DFT results

Task: estimate the r²SCAN result for BaTeO4 (space group P21/c, No. 14).
Answer: vibrational entropy (50 K) 15.6 J/(mol K), vibrational entropy (100 K) 43.8 J/(mol K), vibrational entropy (200 K) 94.2 J/(mol K), vibrational entropy (298 K) 136.2 J/(mol K), vibrational entropy (600 K) 225.6 J/(mol K) and vibrational entropy (1000 K) 298.2 J/(mol K)

Task: estimate the r²SCAN result for K2Al2Si3O10 (space group Fdd2).
Answer: vibrational entropy (50 K) 37 J/(mol K), vibrational entropy (100 K) 102 J/(mol K), vibrational entropy (200 K) 219 J/(mol K), vibrational entropy (298 K) 318 J/(mol K), vibrational entropy (600 K) 546 J/(mol K) and vibrational entropy (1000 K) 743 J/(mol K)

Q: What does r2SCAN+rVV10 give for K2LaBiTe4 (space group P2/m, No. 10)?
A: The vibrational entropy (50 K) is 75.2 J/(mol K), the vibrational entropy (100 K) is 176.8 J/(mol K), the vibrational entropy (200 K) is 304.0 J/(mol K), the vibrational entropy (298 K) is 381.6 J/(mol K), the vibrational entropy (600 K) is 520.0 J/(mol K) and the vibrational entropy (1000 K) is 621.6 J/(mol K).

Task: estimate the r2SCAN+rVV10 result for ordered AgTe0.5S0.5 (space group Cmc21, No. 36).
Answer: vibrational entropy (50 K) 20.0 J/(mol K), vibrational entropy (100 K) 42.0 J/(mol K), vibrational entropy (200 K) 71.4 J/(mol K), vibrational entropy (298 K) 90.2 J/(mol K), vibrational entropy (600 K) 124.4 J/(mol K) and vibrational entropy (1000 K) 149.6 J/(mol K)

Q: What does r²SCAN give for Tm6Zn23 (space group Fm-3m)?
A: The vibrational entropy (50 K) is 128 J/(mol K), the vibrational entropy (100 K) is 412 J/(mol K), the vibrational entropy (200 K) is 835 J/(mol K), the vibrational entropy (298 K) is 1108 J/(mol K), the vibrational entropy (600 K) is 1604 J/(mol K) and the vibrational entropy (1000 K) is 1972 J/(mol K).

Q: What does r²SCAN give for Cs2Al2O(AsO4)2 (space group P-1)?
A: The vibrational entropy (50 K) is 58 J/(mol K), the vibrational entropy (100 K) is 135 J/(mol K), the vibrational entropy (200 K) is 261 J/(mol K), the vibrational entropy (298 K) is 360 J/(mol K), the vibrational entropy (600 K) is 574 J/(mol K) and the vibrational entropy (1000 K) is 753 J/(mol K).

Task: estimate the r2SCAN+rVV10 result for BaDyCuTe3 (space group Cmcm, No. 63).
Answer: vibrational entropy (50 K) 51.6 J/(mol K), vibrational entropy (100 K) 124.8 J/(mol K), vibrational entropy (200 K) 219.0 J/(mol K), vibrational entropy (298 K) 276.6 J/(mol K), vibrational entropy (600 K) 380.4 J/(mol K) and vibrational entropy (1000 K) 456.6 J/(mol K)

Task: estimate the r²SCAN result for CaInF3 (space group R3m, No. 160).
Answer: vibrational entropy (50 K) 21.5 J/(mol K), vibrational entropy (100 K) 58.0 J/(mol K), vibrational entropy (200 K) 119.5 J/(mol K), vibrational entropy (298 K) 163.0 J/(mol K), vibrational entropy (600 K) 246.0 J/(mol K) and vibrational entropy (1000 K) 308.5 J/(mol K)

In the lab, InSe (R3m) shows a standard entropy of 82.2 J/(mol K) (298.15 K, adiabatic calorimetry).
Q: What does r2SCAN+rVV10 give for γ-InSe (space group R3m)?
A: The vibrational entropy (50 K) is 15.4 J/(mol K), the vibrational entropy (100 K) is 35.4 J/(mol K), the vibrational entropy (200 K) is 64.4 J/(mol K), the vibrational entropy (298 K) is 83.0 J/(mol K), the vibrational entropy (600 K) is 117.2 J/(mol K) and the vibrational entropy (1000 K) is 142.4 J/(mol K).

As measured, TeO2 (P41212) has a standard entropy of 16.99 cal/(mol K) (298 K).
Task: estimate the r²SCAN result for TeO2 (space group Fdd2, No. 43).
Answer: vibrational entropy (50 K) 8.1 J/(mol K), vibrational entropy (100 K) 22.5 J/(mol K), vibrational entropy (200 K) 48.9 J/(mol K), vibrational entropy (298 K) 70.2 J/(mol K), vibrational entropy (600 K) 115.5 J/(mol K) and vibrational entropy (1000 K) 152.1 J/(mol K)

Q: What does r²SCAN give for Na2PtO2 (space group Immm)?
A: The vibrational entropy (50 K) is 9.5 J/(mol K), the vibrational entropy (100 K) is 33.0 J/(mol K), the vibrational entropy (200 K) is 81.0 J/(mol K), the vibrational entropy (298 K) is 119.0 J/(mol K), the vibrational entropy (600 K) is 197.5 J/(mol K) and the vibrational entropy (1000 K) is 259.0 J/(mol K).

Q: What does r2SCAN+rVV10 give for BaMg2Se3 (space group Immm, No. 71)?
A: The vibrational entropy (50 K) is 31.2 J/(mol K), the vibrational entropy (100 K) is 85.8 J/(mol K), the vibrational entropy (200 K) is 168.6 J/(mol K), the vibrational entropy (298 K) is 223.8 J/(mol K), the vibrational entropy (600 K) is 325.8 J/(mol K) and the vibrational entropy (1000 K) is 401.4 J/(mol K).

Task: estimate the r²SCAN result for FeCoAl12 (space group Amm2, No. 38).
Answer: vibrational entropy (50 K) 17 J/(mol K), vibrational entropy (100 K) 76 J/(mol K), vibrational entropy (200 K) 220 J/(mol K), vibrational entropy (298 K) 335 J/(mol K), vibrational entropy (600 K) 561 J/(mol K) and vibrational entropy (1000 K) 736 J/(mol K)

Task: estimate the r²SCAN result for Ni2GaSeS2 (space group P1, No. 1).
Answer: vibrational entropy (50 K) 19.8 J/(mol K), vibrational entropy (100 K) 60.0 J/(mol K), vibrational entropy (200 K) 131.4 J/(mol K), vibrational entropy (298 K) 183.0 J/(mol K), vibrational entropy (600 K) 282.0 J/(mol K) and vibrational entropy (1000 K) 357.6 J/(mol K)

Task: estimate the r²SCAN result for SrGe2O5 (space group Cmce, No. 64).
Answer: vibrational entropy (50 K) 9.6 J/(mol K), vibrational entropy (100 K) 37.6 J/(mol K), vibrational entropy (200 K) 96.8 J/(mol K), vibrational entropy (298 K) 149.6 J/(mol K), vibrational entropy (600 K) 266.4 J/(mol K) and vibrational entropy (1000 K) 362.4 J/(mol K)

Q: What does r²SCAN give for Sm3SbO3 (space group C2/m, No. 12)?
A: The vibrational entropy (50 K) is 24.5 J/(mol K), the vibrational entropy (100 K) is 72.8 J/(mol K), the vibrational entropy (200 K) is 151.9 J/(mol K), the vibrational entropy (298 K) is 209.3 J/(mol K), the vibrational entropy (600 K) is 323.4 J/(mol K) and the vibrational entropy (1000 K) is 410.2 J/(mol K).